r²SCAN+rVV10 gives cubic Cu<sub>3</sub>NbS<sub>4</sub>(100) deposited on tetragonal BaTiO<sub>3</sub>(100) a shortest interatomic distance across the interface of 1.98 angstrom and an interface dipole potential step ΔV of -1.04 eV. r²SCAN gives Mn<sub>3</sub>WB<sub>4</sub> (Pm) a mean W Bader volume of 12.7 Å3, a mean Mn Bader volume of 9.1 Å3 and a mean B Bader volume of 8.1 Å3. HSE06 gives PtMnTeO<sub>6</sub> (P-31c) a largest unsigned sphere-projected magnetic moment among manganese sites of 4.32 μ_B. r²SCAN+rVV10 with HSE06 band edges gives F-43m ZnSe(110) on P63/mmc WS2(0001) a valence band offset of ZnSe with respect to WS<sub>2</sub> of -0.70 eV and a conduction band offset of ZnSe with respect to WS<sub>2</sub> of 0.14 eV. r²SCAN with HSE06 band edges predicts that the V<sub>N</sub> defect in Th3P4-type Hf<sub>3</sub>N<sub>4</sub> (remark: further charges may be stable) has a ZPL (e⁻ capture at q = +2) of 1.06 eV, a relaxation energy for electron capture in charge state +2 of 0.36 eV, a ⟨ħω⟩ (e⁻ capture, initial q = +2) of 50 meV, a lower bound on the Huang–Rhys factor S for electron capture in charge state +2 of 7.3, a classical barrier for nonradiative electron capture in the +2 charge state of 0.34 eV and an E<sub>em</sub> (radiative e⁻ capture, initial charge +2) of 0.70 eV. r²SCAN+U+rVV10 shifted to the HSE06 gap gives MoRbBr<sub>3</sub>Cl<sub>3</sub> (Cm) a computed E<sub>onset</sub> − E<sub>g</sub> of 0.00 eV, an absorption threshold for vertical transitions at α = 10 μm⁻¹ of 1.44 eV, an α<sub>dir</sub>(589 nm) of 15 per μm and a maximum theoretical PV efficiency for a 0.5-micrometer-thick absorber (direct absorption only) of 33.0 %. r²SCAN gives IrPdSrGe<sub>2</sub> (I-4m2) a formation energy from the elements of -0.7 eV/atom. r²SCAN predicts that V<sub>2</sub>P (P-62m) has a perceptual lightness L* of 81, a CIE 1976 a* coordinate of 3, a CIELAB b* of 1 and a C* of 3. r²SCAN+D3 predicts that ZrCl<sub>4</sub> (P2/c) has an a-axis length of 6.340 angstrom, a cell length b of 7.387 angstrom, a c-axis lattice parameter of 6.233 angstrom and a β of 109.02 °. Experiment gives it a = 6.361, b = 7.407, c = 6.256 Å (X-ray diffraction, on the paper's own axes). r²SCAN predicts that Ir2Zn2Al (I4/mmm) has a bulk elastic modulus of 202 GPa. r²SCAN+U predicts that Sn<sub>3</sub>Al<sub>2</sub>Co<sub>3</sub>Mg<sub>4</sub>O<sub>16</sub> (Cm) has a formation energy from the elements of -2.3 eV/atom. r²SCAN gives BaUO4 (Pbcm) a volume per atom of 16 A^3/atom. r²SCAN predicts that CrAsS (P2<sub>1</sub>3) has a Curie temp. of 458 K, a mean-field transition temperature T<sub>MF</sub> of 580 K, a Weiss constant θ of 580 K, an energy span of the magnon dispersion of 135 meV, a spin-wave stiffness of 302 meV Å² and an A<sub>ex</sub> of 6.9 pJ/m. r²SCAN predicts that LiMnPaS4 (Imma) has a maximum sphere-projected spin moment of 4.30 μ_B and a relative energy of the lowest-lying non-altermagnetic spin structure (lowest altermagnet taken as zero) of -9.0 meV per magnetic atom. r²SCAN predicts that Cu<sub>2</sub>RuHf<sub>3</sub> (P4/mmm) has a maximum sphere-projected spin moment of 0.29 μ_B. r²SCAN+U gives Ba2Cu(OH)6 (P21/c) a maximum sphere-projected spin moment of 0.70 μ_B, an average spin splitting within 1 eV below the valence band maximum of 0.018 eV, an average spin splitting in the lowest 1 eV of unoccupied states of 0.005 eV and a relative energy of the lowest-lying non-altermagnetic spin structure (lowest altermagnet taken as zero) of 0.0 meV per magnetic atom. r²SCAN predicts that Tl<sub>3</sub>Sr (Pm-3m) has a perceptual lightness L* of 94, a CIE 1976 a* coordinate of 0.00, a CIELAB b* of 5 and a C* of 5. r²SCAN predicts that the (10-10) Sn<sub>3</sub>Mg<sub>6</sub>Sr<sub>2</sub> surface (P-62m) (slab thickness = 14.9 Å) has an average DOS within approximately ±0.2 eV of the Fermi level of 0.281 states/eV per atom. HSE06 predicts that the (0001) surface of Mg2Ga2SeS4 (P-3m1) (ending in S over Ga, from the bulk band edges) has a conduction band minimum below the vacuum level of 3.9 eV. PBEsol gives the (11-20) InZnHf<sub>4</sub>C<sub>2</sub> surface (P-6m2) (slab thickness = 4.9 Å) a work function of 3.6 eV. r²SCAN+U gives V<sub>4</sub>YbO<sub>8</sub> (P2<sub>1</sub>/c) a ρλ figure of merit along the worst transport axis of 575 ×10⁻¹⁶ Ω m² and a transport spin polarisation of 100 %. r²SCAN+rVV10 predicts that Be<sub>2</sub>MgSe<sub>3</sub> (Cc) has a theoretical density of 3.91 g/cm^3, an E<sub>compound</sub> − E<sub>competing</sub> phases of 56 meV atom⁻¹ and an energy of cohesion of 4.01 eV/atom. r²SCAN gives Nb2MoTc2 (P4mm) a r2SCAN resistivity of a square wire of width 8 nm at 300 K of 21.2 uOhm cm. HSE06 gives Pu<sub>2</sub>KCl<sub>7</sub> (Cmmm) a computed E<sub>g</sub> of 3.5 eV.